Ti3In2N2 (P-3m1) was studied in r²SCAN, where its volume per atom equals 14 Å³ per atom.
Within r²SCAN, gamma-VH2 (Fm-3m) is found to have a volume per atom of 6 Å³ per atom. Experimentally, it has a volume of 6.49 Å³/atom (diffraction).
Within GGA-PBE, rock-salt BaTe (Fm-3m) is found to have a volume per atom of 44 Å³ per atom. In the lab, it shows a volume of 42.62 Å³/atom (diffraction).
LiCuS$_{4}$ (P2/m) was studied in r²SCAN, where its volume per atom equals 17 Å³ per atom.
Within r²SCAN, Ho3GaC (Pm-3m) is found to have a volume per atom of 22 Å³ per atom.
rock-salt ScN (uniaxial strain ∥ [110]: +0.8%) was studied in PET-MAD-S 1.6 (machine-learned potential), where its volume per atom equals 11 Å³ per atom. Measurements on unstrained ScN (Fm-3m) find a volume of 10.94 Å³/atom (diffraction).
perovskite KVF3 (Pm-3m) was studied in MACE-MPA-0+D3(BJ) (machine-learned potential) (remark: not the ground state), where its volume per atom equals 15 Å³ per atom. Experimentally, it has a volume of 14.10 Å³/atom (diffraction).
UGeP (P4/nmm) was studied in r²SCAN, where its volume per atom equals 20 Å³ per atom.